In experiments on TiC (Fm-3m), the volume is 10.13 Å³/atom (diffraction). Within DFT-PBEsol, rock-salt TiC is found to have a volume per atom of 9.9 Å^3/atom.
Within r²SCAN+rVV10, ZnTlBr3 [#1] is found to have a volume per atom of 30.9 Å^3/atom.
A randomly mixed alloy of AgInxGa1−xSe2 (x = 0.5) [#122] was studied in r²SCAN+rVV10, where its volume per atom equals 26.0 Å^3/atom.
As measured, RuP2 (Pnnm) has a volume of 14.42 Å³/atom (diffraction). marcasite-type RuP2 [#58] was studied in DFT-r2SCAN, where its volume per atom equals 14.6 Å^3/atom.
Within DFT-r2SCAN, GaAg5Ca6 [#65] is found to have a volume per atom of 24.9 Å^3/atom.
Al4Zn [#166] was studied in DFT-r2SCAN, where its volume per atom equals 15.6 Å^3/atom.
In experiments on ZnSe (F-43m), the volume is 22.76 Å³/atom (diffraction). ZnSe [Pmmn] was studied in DFT-PBEsol, where its volume per atom equals 24.4 Å^3/atom.
La4PNSe2 [#10] was studied in r²SCAN+rVV10, where its volume per atom equals 25.4 Å^3/atom.
Within HSE06+D3(BJ), CH2N4 [P1] is found to have a volume per atom of 10.7 Å^3/atom.
Ta4InGa [C2/m] was studied in DFT-PBEsol, where its volume per atom equals 17.7 Å^3/atom.
PdRb2Te2 [#71] was studied in r²SCAN+rVV10, where its volume per atom equals 34.6 Å^3/atom.
Within r²SCAN+rVV10, Co2WGe2 [Fmmm] is found to have a volume per atom of 13.1 Å^3/atom.
IrRu2W [#40] was studied in DFT-r2SCAN, where its volume per atom equals 14.2 Å^3/atom.
In the lab, NaAsSe2 (Pbca) shows a volume of 26.13 Å³/atom (diffraction). Within PBE+D3, δ-NaAsSe2 is found to have a volume per atom of 24.9 Å^3/atom.
CdNaRbS2 [#119] was studied in rSCAN, where its volume per atom equals 26.5 Å^3/atom.
Within r²SCAN+rVV10, RuRb2Cl4F2 [#12] is found to have a volume per atom of 24.3 Å^3/atom.
Within DFT-r2SCAN, Al5Ga3As8 [#8] (Cm-type order, 58% pairs of dissimilar atoms) is found to have a volume per atom of 22.8 Å^3/atom.
AlAsSiS [#156] was studied in HSE06+D3(BJ), where its volume per atom equals 21.4 Å^3/atom.
In experiments on CrPO4 (Imma), the volume is 11.74 Å³/atom (diffraction). Within r²SCAN+U, CrPO4 [Pnma] is found to have a volume per atom of 10.7 Å^3/atom.
Within DFT-r2SCAN, LaPtAuCd2 [I4mm] is found to have a volume per atom of 22.7 Å^3/atom.
GaZnPdRh [#99] was studied in DFT-r2SCAN, where its volume per atom equals 13.7 Å^3/atom.
Within DFT-r2SCAN, AlTa3B8 [#191] is found to have a volume per atom of 9.0 Å^3/atom.
Within DFT-HSE06, LuLiCs2I6 [#225] is found to have a volume per atom of 42.9 Å^3/atom.
CoFe2O4 [Imma] was studied in LAK, where its volume per atom equals 10.7 Å^3/atom.
Within r²SCAN+rVV10, Sn2BiSb [R-3m] is found to have a volume per atom of 29.6 Å^3/atom.
VPtNi [P-6m2] was studied in r²SCAN+rVV10, where its volume per atom equals 12.8 Å^3/atom.
NiAsO4 [#109] was studied in r²SCAN+U, where its volume per atom equals 9.3 Å^3/atom.
Within DFT-r2SCAN, NaMgHSe [R-3m] is found to have a volume per atom of 20.7 Å^3/atom.
AlAg3S4 [#42] was studied in DFT-PBEsol, where its volume per atom equals 21.3 Å^3/atom.
In experiments on Si (Fd-3m), the volume is 20.02 Å³/atom (diffraction). hexagonal diamond Si [#194] was studied in GFN1-xTB (tight binding), where its volume per atom equals 22.0 Å^3/atom.
WInBa2O6 [#139] was studied in r²SCAN+U, where its volume per atom equals 14.2 Å^3/atom.
MgScMoO4 [Imma] was studied in DFT-r2SCAN, where its volume per atom equals 11.4 Å^3/atom.